DFT results

We ran PBEsol on BaCdSe2O6 (R-3) and found that its wavenumber of the lowest-lying optical phonon at the Brillouin zone centre (negative if imaginary) is 70.38 1/cm, its mean high-frequency relative permittivity is 3.634, its orientationally averaged refractive index in the long-wavelength limit is 1.906 and its optical anisotropy Δn (n_e − n_o) is -0.205.

We ran PBEsol on calcium zirconate (CaZrO3) (P4/mbm) and found that its wavenumber of the lowest-lying optical phonon at the Brillouin zone centre (negative if imaginary) is -117.2 1/cm, its mean high-frequency relative permittivity is 4.713, its strong-absorption edge at α = 10 × 10⁴ cm⁻¹ is 4.186 eV, its reflectance at 589 nm is 15.21 %, its refractive index at 589 nm is 2.279 and its extinction coefficient at 589 nm is 0.000. Measurements on CaZrO3 (orthorhombic perovskite, Pnma) find a refractive index of 2.06 (at 589 nm, greatest principal value).

We ran r2SCAN on Ba2AuO3 (Immm) and found that its wavenumber of the lowest-lying optical phonon at the Brillouin zone centre (negative if imaginary) is 82.19 1/cm.

When tin(II) iodide (SnI2) (R-3m) is calculated with rev-vdW-DF2, the wavenumber of the lowest-lying optical phonon at the Brillouin zone centre (negative if imaginary) is 64.20 1/cm, the direction-averaged lattice contribution to the thermal conductivity at room temperature is 0.850 W/m-K, the κ_lat ⊥ c at room temperature is 1.026 W/m-K, the c-axis phonon thermal conductivity κ_ph at room temperature is 0.497 W/m-K and the orientation-averaged phonon thermal conductivity at room temperature for isotopically pure material is 0.852 W/m-K.

We ran MACE-MPA-0 (machine-learned potential) on Ti3WN2 (Imma) and found that its wavenumber of the lowest-lying optical phonon at the Brillouin zone centre (negative if imaginary) is 36.47 1/cm.

When Na2CuAsS4 (I-42m) is calculated with r2SCAN, the wavenumber of the lowest-lying optical phonon at the Brillouin zone centre (negative if imaginary) is 74.92 1/cm.

We ran LDA on InGa3PSb2As (Pmm2) (-1% uniaxial strain along [001]) and found that its wavenumber of the lowest-lying optical phonon at the Brillouin zone centre (negative if imaginary) is 52.95 1/cm.

When Cs2GeP2 (Ibam) is calculated with HSEsol+SOC, the wavenumber of the lowest-lying optical phonon at the Brillouin zone centre (negative if imaginary) is 40.64 1/cm.

When lithium peroxide (LiO) (P42/mnm) (-0.8% uniaxial strain along [100]) is calculated with HSE06, the wavenumber of the lowest-lying optical phonon at the Brillouin zone centre (negative if imaginary) is 135.8 1/cm.

When ordered Ba0.5Sr0.5SO4 (R-3) is calculated with HSE06, the wavenumber of the lowest-lying optical phonon at the Brillouin zone centre (negative if imaginary) is 58.39 1/cm.

We ran r2SCAN on Sc3PTe2 (I4/mmm) and found that its wavenumber of the lowest-lying optical phonon at the Brillouin zone centre (negative if imaginary) is 58.65 1/cm.

We ran HSE06 on ordered Ba0.5Sr0.5W0.5Mo0.5O4 (I-4) and found that its wavenumber of the lowest-lying optical phonon at the Brillouin zone centre (negative if imaginary) is 79.71 1/cm.

When LuSbI6 (C2) (+2% biaxial strain in the (001) plane, other dimensions held) is calculated with HSE06+D3(BJ), the wavenumber of the lowest-lying optical phonon at the Brillouin zone centre (negative if imaginary) is 35.62 1/cm.

When La2IrPd (P4/mmm) is calculated with PET-OMAD-S (machine-learned potential), the wavenumber of the lowest-lying optical phonon at the Brillouin zone centre (negative if imaginary) is 40.91 1/cm.

We ran PBEsol on Cs2PbS2O8 (R-3m) and found that its wavenumber of the lowest-lying optical phonon at the Brillouin zone centre (negative if imaginary) is -34.03 1/cm, its mean high-frequency relative permittivity is 3.109, its orientationally averaged refractive index in the long-wavelength limit is 1.763 and its optical anisotropy Δn (n_e − n_o) is -0.079.

We ran PBEsol on Hf6Nb2MoIn3 (Cmmm) and found that its wavenumber of the lowest-lying optical phonon at the Brillouin zone centre (negative if imaginary) is 58.63 1/cm.

When Nb9Fe2Ru (C2/m) is calculated with PBEsol, the wavenumber of the lowest-lying optical phonon at the Brillouin zone centre (negative if imaginary) is 104.5 1/cm.

When YHfZr2N (P4/mmm) is calculated with PBEsol, the wavenumber of the lowest-lying optical phonon at the Brillouin zone centre (negative if imaginary) is 114.7 1/cm.

We ran r2SCAN on ordered PbCdS1.5Se0.5 (R-3m) and found that its wavenumber of the lowest-lying optical phonon at the Brillouin zone centre (negative if imaginary) is 42.48 1/cm, its direction-averaged lattice contribution to the thermal conductivity at room temperature is 1.052 W/m-K, its κ_lat ⊥ c at room temperature is 1.052 W/m-K, its c-axis phonon thermal conductivity κ_ph at room temperature is 1.051 W/m-K and its orientation-averaged phonon thermal conductivity at room temperature for isotopically pure material is 1.053 W/m-K.

When In3AlN3As (Cm) is calculated with r2SCAN, the wavenumber of the lowest-lying optical phonon at the Brillouin zone centre (negative if imaginary) is 49.23 1/cm.

When ordered CsMgP0.5As0.5 (P4mm) is calculated with PBEsol, the wavenumber of the lowest-lying optical phonon at the Brillouin zone centre (negative if imaginary) is 59.14 1/cm.

We ran PBEsol on CaZn2P2 (P-3m1) (+1.5% uniaxial strain along [11-20]) and found that its wavenumber of the lowest-lying optical phonon at the Brillouin zone centre (negative if imaginary) is 87.43 1/cm, its direction-averaged lattice contribution to the thermal conductivity at room temperature is 6.577 W/m-K, its κ_lat ⊥ c at room temperature is 7.318 W/m-K, its c-axis phonon thermal conductivity κ_ph at room temperature is 5.094 W/m-K and its orientation-averaged phonon thermal conductivity at room temperature for isotopically pure material is 6.789 W/m-K. Experimentally, unstrained CaZn2P2 (P-3m1) has a thermal conductivity of 3.3 W/(m K) (295 K, experimental lattice thermal conductivity).

When Sr3InO (Pm-3m) (+2% biaxial strain in the (001) plane) is calculated with SevenNet-l3i5 (machine-learned potential), the wavenumber of the lowest-lying optical phonon at the Brillouin zone centre (negative if imaginary) is 65.39 1/cm.

We ran PBEsol on CdIn2PbCl6 (R3) and found that its wavenumber of the lowest-lying optical phonon at the Brillouin zone centre (negative if imaginary) is 41.87 1/cm, its mean high-frequency relative permittivity is 4.394, its orientationally averaged refractive index in the long-wavelength limit is 2.096 and its optical anisotropy Δn (n_e − n_o) is -0.041.